With r2SCAN+U, we obtain for CaCo(PO4)2 [C2/m] an electric field gradient V_zz at Ca of -3.55 ×10²¹ V/m², a η_Q(Ca) of 0.84, a magnitude of C_Q(Ca) of 3.50 MHz, a frequency of the uppermost Ca NQR line of 0.694 MHz, an electric field gradient V_zz at Co of 14.1 ×10²¹ V/m² and a η_Q(Co) of 0.28.
With r2SCAN, we obtain for the Hf-Pd-Cu-Al compound HfPdCuAl [F4̄3m] a modulus of rigidity of 42.2 GPa, a Young's modulus of 116 GPa, a lateral contraction ratio ν of 0.38, a crystallographic density D_x of 10 g/cm3, a bulk modulus of 160 GPa and a universal elastic anisotropy index of 1.5.
Calculations on the (010) face of vanadium niobium oxide VNbO₄ [Cmm2] (10.0 Å thick) with HSE06 yield a net magnetization of 0.30 μB/atom.
With r2SCAN, we obtain for the cesium potassium silver fluoride Cs₂KAg₂F₇ [I4/mmm] a volume-normalised absorption cross-section of a small spherical particle in water over 400–700 nm of 6.1 μm²/μm³ and a volume-normalised absorption cross-section of a small spherical particle in water over 700–1350 nm of 44 μm²/μm³.
Calculations on a (101̄1)-oriented BCr₅Si₃ surface [P6₃/mcm] (terminated by Cr₂B over CrSi) with r2SCAN yield an E_vac − E_F of 4.14 eV.
Calculations on the ytterbium platinum selenide Yb₅PtSe₄ [I4/m] with HSE06 yield a calculated smallest valence-to-conduction band separation at the same k-point of 1.66 eV and a calculated band gap with SOC of 0.91 eV.
Calculations on ordered Sn₀.₅Ge₀.₅Te [R3m] with HSE06 yield a calculated VBM–CBM gap of 0.50 eV.
With r2SCAN, we obtain for Pt2SnSb [P-6m2] an occupation n_5s per Sb atom of 1.7, a DOS-weighted average of E − E_F over occupied Sb 5s states of -9.86 eV, an occupation n_5p per Sb atom of 3.2 and a DOS-weighted average of E − E_F over occupied Sb 5p states of -4.23 eV.
With r2SCAN+U, we obtain for alpha-Co₂O₄Si a largest magnetic moment from the spin density integrated over an atomic sphere of 2.62 μ_B, a splitting between spin-up and spin-down bands averaged over the top 1 eV of filled states of 0.014 eV, a splitting between spin-up and spin-down bands averaged over the bottom 1 eV of empty states of 0.001 eV and a min E(other magnetic orders) − min E(altermagnetic orders) of 2.5 meV per magnetic atom. When it is measured, the ordered moment is 3.3 μB (orthorhombic, for Co, 4.2 K).
With r2SCAN, we obtain for the V-Mn-Ga compound V₆MnGa [Pm3̄] a magnetic polarization J of 0.016 T and a spin polarization at the Fermi level of 2 %.
With r2SCAN+D3(BJ), we obtain for In₂S₃Sb₂Te₃ [R3̄m] (lattice parameters set to Bi₂Sb₂S₃Te₃ values) (remark: doubtful) a density of states within about 0.2 eV of the Fermi energy of 0.277 states/eV per atom.
With CHGNet 0.3.0 (machine-learned potential), we obtain for the yttrium indium gallium nitride Y₂In₂GaN₅ [R3̄m] (ε_biax = -2.25% in the (101̄0) plane) a min. optical phonon freq. at Γ (imag. as negative) of -119.9 cm-1.
Calculations on the Ta-Ru-Sn compound Ta₂Ru₃Sn₂ [R3m] with r2SCAN yield a Ta-projected ⟨ω_ph⟩ of 134 cm-1, a Ru-projected ⟨ω_ph⟩ of 194 cm-1 and a Sn-projected ⟨ω_ph⟩ of 163 cm-1.
Calculations on the lanthanum thorium sulfide La₂ThS₅ [Pnma] (temp. 600 K) with r2SCAN yield a lattice thermal conductivity (κ_l) along [100] of 1.2 W/m-K, a κ_ph ∥ b of 1.5 W/m-K and a lattice thermal conductivity along [001] of 1.3 W/m-K.
Calculations on H₂KO₃PS [Cm] with r2SCAN yield a ratio of bulk to shear moduli (K/G) of 1.72, a longitudinal wave speed c_L of 4.54 km s⁻¹, a transverse sound velocity of 2.60 km s⁻¹, a v_m of 2.89 km s⁻¹, a Debye temp. of 354 K and a minimum lattice thermal conductivity of 0.92 W/m-K.
Calculations on spinel GeMg₂O₄ (6 GPa) with optB88-vdW yield an atomic volume of 10.1 Å³/atom. In experiments on GeMg2O4 (Fd-3m) at ambient pressure, the volume is 10.01 Å³/atom (diffraction).
Calculations on the sodium silver manganese fluoride Na₂AgMnF₈ [Cmmm] with r2SCAN+U shifted to the HSE06 gap yield a direct optical absorption onset E_onset at 1 μm⁻¹ of 3.04 eV, a calculated onset energy in excess of the band gap E_g of 0.16 eV, a direct optical absorption onset E_onset at 10 μm⁻¹ of 3.05 eV, an α_dir(589 nm) of 0.00 per μm and an ideal solar cell efficiency for a 0.5 μm thick absorber with direct absorption only of 2.2 %.
Calculations on the Rh-In compound RhIn₂ [Fm3̄m] with LAK yield an atomic volume of 22.5 Å³/atom.
Calculations on K2CdBrCl3 [Immm] with r2SCAN+rVV10 yield a ⟨q_Bader⟩(K) of 0.89 e, a ⟨q_Bader⟩(Cd) of 1.18 e, a ⟨q_Bader⟩(Br) of -0.68 e and a ⟨q_Bader⟩(Cl) of -0.76 e.
With r2SCAN, we obtain for ordered Sn₀.₅Ge₃.₅C [I4̄m2] (ε_biax = +1% in the (100) plane) a min. optical phonon freq. at Γ (imag. as negative) of 43.42 cm-1.
Calculations on the Sc-Rh-Ga compound Sc₄Rh₃Ga [P4/mmm] with r2SCAN yield an ε_2 at 3 eV excluding the intraband (Drude) term of 9.4 and an ε_2 at 5 eV excluding the intraband (Drude) term of 12.
Calculations on L10 CoPt with HSEsol (remark: doubtful: the cell isn't fully relaxed) yield a min. optical phonon freq. at Γ (imag. as negative) of 168.5 cm-1.
With PBEsol, we obtain for the calcium magnesium silicide CaMgSi [P6₃mc] a crystallographic density D_x of 2.308 g/cm3, an average distance from each atom to its closest neighbor of 2.817 angstrom, a cell length a of 4.593 angstrom, a unit-cell edge length c of 7.285 angstrom and a ⟨d_NN⟩ (Si site, 10-fold coordination) of 3.059 angstrom.
With r2SCAN, we obtain for the Y-Ir-Cu-Al compound Y₂Ir₃CuAl₄ [P4̄m2] an occupation n_3p per Al atom of 2.2 and a DOS-weighted average of E − E_F over occupied Al 3p states of -3.55 eV.